DFT results

r2SCAN meta-GGA predicts that Al1 C1 Mo2 (R3m) has a mean ε2 over 800–2500 nm (interband only, no Drude term) of 22. r2SCAN meta-GGA predicts that Cr3 Fe1 Zr2 (Amm2) has a shear modulus of elasticity of 48.7 GPa, an elastic modulus (E) of 123 GPa, a lateral contraction ratio ν of 0.26, a theoretical density of 6.76 g/cm^3, a bulk modulus of elasticity of 85.2 GPa and a Ranganathan–Ostoja-Starzewski anisotropy index of 0.31. r²SCAN+DMFT at 600 K, paramagnetic predicts that O8 V3 Zn1 (Iba2) has a largest instantaneous local magnetic moment along one axis from DMFT of 1.59 μB, a maximum single-axis long-lived local moment of the paramagnetic phase from DMFT of 0.97 μB and a theoretical energy gap of the paramagnetic state from dynamical mean-field theory of 1.2 eV. r²SCAN+U gives O12 P4 V1 (C2/c) an energy separation to the next valence band of the same spin of 0.14 eV. HSE06+SOC gives Cu2MgSiTe4 (I-42m) a Seebeck coefficient along a at zero doping and T = 900 K of -82 uV/K and an intrinsic Seebeck coefficient along the c axis at 900 K of 244 uV/K. r2SCAN meta-GGA gives Ag1 Al2 Au1 La1 (I-4m2) a reflectance at 450 nm of 51 %, a reflectance at 550 nm of 51 %, a reflectance at 633 nm of 55 % and a reflectance at 650 nm of 57 %. r2SCAN meta-GGA gives Hf5Zr3Pt2Cu2 (Cm) (at 3 GPa) a longest Cu bond length in the first coordination shell of 3.238 Å and a volume strain εV of -2.056 %. r2SCAN meta-GGA gives Ba3 Sn13 (Amm2) a D(EF) of 0.47 per eV per atom. r2SCAN meta-GGA predicts that Al3 Mg3 Pd1 Sn2 (P-62m) has a density of states at the Fermi energy including spin-orbit interaction of 0.18 per eV per atom. r²SCAN with HSE06 band edges gives an interstitial H atom in Ga2 Ge2 O8 Sr1 (P2_1/c) (growth conditions giving the lowest defect formation energy) a formation energy E_f of the defect with charge +1 for a Fermi level at the top of the valence band of -2.40 eV and a formation energy E_f of the defect with charge -1 for a Fermi level at the top of the valence band of 6.15 eV. MS2 gives Cd1 Se1 (Fm-3m) an average volume per atom of 22.7 Å^3/atom. When Cd1 Se1 (P63mc) is measured, the volume is 28.05 Å³/atom (diffraction). r2SCAN meta-GGA predicts that Al1 La1 Zn1 (Pnma) has a lattice constant a of 7.772 Å, a lattice parameter b of 4.683 Å and a lattice parameter c of 7.594 Å. r2SCAN meta-GGA gives Au6 Cu5 (Immm) an elastic modulus c44 of 55.8 GPa, an elastic modulus c55 of 4.9 GPa and an elastic modulus c66 of 62.0 GPa. r²SCAN shifted to the HSE06 gap predicts that Ba1 Mo1 O6 Pd1 (P312) has a direct absorption onset at α = 1 μm⁻¹ of 2.93 eV, a theoretical onset–gap separation (E_onset − E_gap) of 0.06 eV, a direct absorption onset at α = 10 μm⁻¹ of 3.31 eV, a 589 nm absorption coefficient due to k-conserving transitions of 0.00 per μm and a η_max of an ideal 0.5 μm thick solar cell (direct transitions only) of 5.3 %. r2SCAN meta-GGA gives BaCu2S2 (I4/mmm) a % change in a per 1% change in cell volume of 0.34 and a percentage lattice strain Δc/c at 1% volume dilatation of 0.31. r2SCAN meta-GGA gives MgIr6P4 (P-6m2) a D(EF) of 0.43 per eV per atom. r²SCAN+rVV10 with HSE06 band edges gives interstitial Cd in CdZnTe2 (Cm) a zero-phonon transition energy for hole capture by the q = +1 defect of 1.06 eV, a reorganisation energy λ for hole capture by a centre of charge +1 of 0.28 eV, a mean phonon energy of the q → q + 1 hole-capture transition with q = +1 of 17 meV, a lower bound on the Huang–Rhys factor S for hole capture in charge state +1 of 17.0, a classical activation barrier to radiationless hole capture at a centre of charge +1 of 0.52 eV and a vertical emission energy for radiative hole capture by the +1 state of 0.77 eV. DFT (PBEsol) predicts that Au1 In2 Sb1 (Amm2) has an average volume per atom of 25.6 Å^3/atom. HSE06 hybrid DFT predicts that a substitutional Si impurity at the Ga site in Al1 Ga1 O3 (Pna2_1) (site 4a: 0.18 0.15 0) (remark: further charges may be stable) has a transition level ε(+1/0) measured from the VBM of 5.26 eV and a transition level ε(+1/0) measured down from the CBM of 0.02 eV. r²SCAN with HSE06 band edges gives the Ca self-interstitial in Ca2 O8 Se3 (P-1) (remark: further charges may be stable) a transition level ε(+2/+1) measured from the VBM of 2.13 eV, a transition level ε(+2/+1) measured down from the CBM of 2.79 eV, a transition level ε(+1/0) measured from the VBM of 2.74 eV and a transition level ε(+1/0) measured down from the CBM of 2.18 eV. r²SCAN+rVV10 gives C10H17Cl5ORuS2 (P-1) a mh* (∥ b) of 6.5 m0. r2SCAN meta-GGA gives SnPbGe4Si10 (Amm2) (-0.75% biaxial strain in the (010) plane) a lattice constant a of 7.943 Å, a lattice parameter b of 8.026 Å, a lattice parameter c of 11.17 Å, a theoretical density of 4.185 g/cm^3, an average distance from each atom to its closest neighbor of 2.389 Å and a min. Pb–1NN distance of 2.601 Å. HSE06+SOC gives the InP/AlAs1−xSbx (x = 0.375) interface, pseudomorphic on InP(001) a CBO (AlAs0.625Sb0.375 − InP) of 0.530 eV, a VBO (InP − AlAs0.625Sb0.375) of -0.392 eV, a theoretical band gap of InP of 1.384 eV and a theoretical band gap of AlAs0.625Sb0.375 of 1.523 eV. SevenNet-l3i5 (machine-learned potential) gives Cu4 Mo1 Nb5 (P4/mmm) a formation energy per atom of 0.13 eV per atom.